DFT results

According to GGA-PBEsol, ordered InP0.25As0.75 in Pm has a lowest optical phonon frequency at Γ (imaginary shown as negative) of 40.72 cm^-1, an isotropically averaged linear thermal expansion coefficient (TEC) at 300 K of 5.036 ×10⁻⁶ K⁻¹, a Grüneisen parameter at 300 K of 0.614, a heat capacity C_p at 300 K of 47.16 J/(mol K) and an entropy at 298.15 K of 74.70 J/(mol K). According to PBEsol+DMFT, Ru2GaP in P4/mmm has a Sommerfeld parameter γ of 2.136 mJ/(mol K²). According to r2SCAN+rVV10, melt-quenched amorphous Si0.66Ca0.34O1.492N0.112 (remark: a learned potential made the glass) has a phonon entropy S_ph (T = 300 K) of 1.94 k_B per atom and a phonon zero-point energy of 92.2 meV/atom. According to r²SCAN, ordered Al0.75In0.25P in Cm has an isotropically averaged linear thermal expansion coefficient (TEC) at 300 K of 3.248 ×10⁻⁶ K⁻¹, a Grüneisen parameter at 300 K of 0.511, a heat capacity C_p at 300 K of 42.16 J/(mol K) and an entropy at 298.15 K of 46.52 J/(mol K). According to r²SCAN, Ni5GaSi in P4/mmm has a distance to the convex hull of 72 meV/atom, a cohesive energy (E_coh) of 4.72 eV atom⁻¹, a density of states at the Fermi level of 0.71 per eV per atom, a γ_bare of 11.62 mJ/(mol K²) and a crystallographic density D_x of 8.06 g cm⁻³. According to r²SCAN, anduoite (RuAs2) has an average atomic volume at 300 K of 16.98 A^3/atom, a ρ(300 K) of 8.18 g cm⁻³, a bulk modulus K_0 in the static approximation of 160 GPa, a bulk modulus K at T = 0 K of 158 GPa, a bulk modulus K at T = 300 K of 156 GPa and a Cp at 300 K of 69.0 J/(mol K). In the lab, RuAs2 (Pnnm) shows a volume of 16.61 Å³/atom (diffraction) and a density of 8.25 g/cm³ (marcasite, from X-ray cell). According to r²SCAN, Co2RhPt9 in P4/mmm has a distance to the convex hull of 5 meV/atom, a cohesive energy (E_coh) of 5.60 eV atom⁻¹, a density of states at the Fermi level of 0.91 per eV per atom, a γ_bare of 25.7 mJ/(mol K²), a crystallographic density D_x of 18.67 g cm⁻³ and a heat of formation with spin-orbit effects included of -0.085 eV atom⁻¹. At the PBEsol+DMFT level, TaMn5 in Cmmm shows a Sommerfeld parameter γ of 81.06 mJ/(mol K²). According to r²SCAN, Y3Pd3Zn8 in Immm has a distance to the convex hull of 30 meV/atom, a cohesive energy (E_coh) of 3.16 eV atom⁻¹, a density of states at the Fermi level of 0.43 per eV per atom, a γ_bare of 14.3 mJ/(mol K²) and a crystallographic density D_x of 7.50 g cm⁻³. According to GGA-PBEsol, chalcopyrite CuAlSe2 in I-42d has an isotropically averaged linear thermal expansion coefficient (TEC) at 300 K of 6.447 ×10⁻⁶ K⁻¹, a Grüneisen parameter at 300 K of 0.788, a heat capacity C_p at 300 K of 92.20 J/(mol K) and an entropy at 298.15 K of 134.20 J/(mol K). According to r²SCAN, NbPt2Zn in P4/mmm has a distance to the convex hull of 0.0 meV/atom, a cohesive energy (E_coh) of 5.52 eV atom⁻¹, a density of states at the Fermi level of 0.32 per eV per atom, a γ_bare of 3.04 mJ/(mol K²), a crystallographic density D_x of 15.02 g cm⁻³ and a heat of formation with spin-orbit effects included of -0.686 eV atom⁻¹. According to PBEsol+DMFT, Co3CuAl4 in P2/m (+3.6% uniaxial strain along [001]) has a Sommerfeld parameter γ of 14.328 mJ/(mol K²). According to PBEsol+DMFT, Co2PtNi in P4/mmm has a Sommerfeld parameter γ of 100.64 mJ/(mol K²). At the r2SCAN+U level, YPu3O8 in R-3m shows a distance to the convex hull of 29 meV/atom, a density of states at the Fermi level of 0.28 per eV per atom, a γ_bare of 8.0 mJ/(mol K²), a crystallographic density D_x of 10.16 g cm⁻³ and a Fermi-level DOS including spin-orbit effects of 0.28 per eV per atom. According to harmonic phonons (r2SCAN+rVV10, with PBEsol's Born charges), GdSbBr6 in C2 has an upper edge divided by lower edge of the lowest-frequency gap in the r2SCAN phonon spectrum (set to 1 without a gap) of 1.2, a DFT-r2SCAN zero point energy of 18.4 meV/atom, a DFT (r2SCAN) vibrational entropy at T = 298 K of 388.8 J/(mol K) and a C_v (r2SCAN, harmonic, T = 298 K) of 194.4 J/(mol K). At the r²SCAN level, Pd2Pt5Zn2 in C2/m shows a distance to the convex hull of 30 meV/atom, a cohesive energy (E_coh) of 4.70 eV atom⁻¹, a density of states at the Fermi level of 0.82 per eV per atom, a γ_bare of 17.28 mJ/(mol K²), a crystallographic density D_x of 16.47 g cm⁻³ and a heat of formation with spin-orbit effects included of -0.295 eV atom⁻¹. At the r2SCAN+U level, Sr3FeTc2O9 in P-3m1 shows a distance to the convex hull of 0.0 meV/atom, a density of states at the Fermi level of 0.26 per eV per atom, a γ_bare of 9.0 mJ/(mol K²) and a crystallographic density D_x of 5.96 g cm⁻³. At the r²SCAN level, Nb2Ni2Al in Cmmm shows a distance to the convex hull of 65 meV/atom, a cohesive energy (E_coh) of 5.48 eV atom⁻¹, a density of states at the Fermi level of 0.61 per eV per atom, a γ_bare of 7.20 mJ/(mol K²) and a crystallographic density D_x of 7.71 g cm⁻³. According to r²SCAN, Y4RuBi in C2/c has a distance to the convex hull of 50 meV/atom, a cohesive energy (E_coh) of 4.72 eV atom⁻¹, a density of states at the Fermi level of 0.77 per eV per atom, a γ_bare of 10.86 mJ/(mol K²), a crystallographic density D_x of 6.42 g cm⁻³ and a heat of formation with spin-orbit effects included of -0.527 eV atom⁻¹. At the r²SCAN level, ordered Hf0.5Ti2.5Mn2 in P4/mmm shows a distance to the convex hull of 44 meV/atom, a cohesive energy (E_coh) of 4.33 eV atom⁻¹, a density of states at the Fermi level of 1.04 per eV per atom, a γ_bare of 12.20 mJ/(mol K²), a crystallographic density D_x of 7.09 g cm⁻³ and a heat of formation with spin-orbit effects included of -0.065 eV atom⁻¹. At the r2SCAN+U level, Fe3Cr2Sn(PO4)6 in P1 shows a distance to the convex hull of 71 meV/atom, a density of states at the Fermi level of 0.22 per eV per atom, a γ_bare of 18.7 mJ/(mol K²), a crystallographic density D_x of 3.64 g cm⁻³ and a heat of formation with spin-orbit effects included of -2.237 eV atom⁻¹. According to r²SCAN, Pd3Sn in Pmmn has a distance to the convex hull of 18 meV/atom, a cohesive energy (E_coh) of 4.37 eV atom⁻¹, a density of states at the Fermi level of 0.36 per eV per atom, a γ_bare of 3.44 mJ/(mol K²), a crystallographic density D_x of 11.37 g cm⁻³ and a heat of formation with spin-orbit effects included of -0.476 eV atom⁻¹. According to r²SCAN, Na4AcO4 in C2/m has a distance to the convex hull of 94 meV/atom, a cohesive energy (E_coh) of 4.00 eV atom⁻¹, a density of states at the Fermi level of 0.41 per eV per atom, a γ_bare of 8.64 mJ/(mol K²), a crystallographic density D_x of 4.18 g cm⁻³ and a heat of formation with spin-orbit effects included of -1.882 eV atom⁻¹. At the r2SCAN+rVV10 level, FrFeP in C2/m shows a distance to the convex hull of 5 meV/atom, a density of states at the Fermi level of 0.57 per eV per atom, a γ_bare of 3.99 mJ/(mol K²), a crystallographic density D_x of 5.36 g cm⁻³ and a heat of formation with spin-orbit effects included of -0.391 eV atom⁻¹.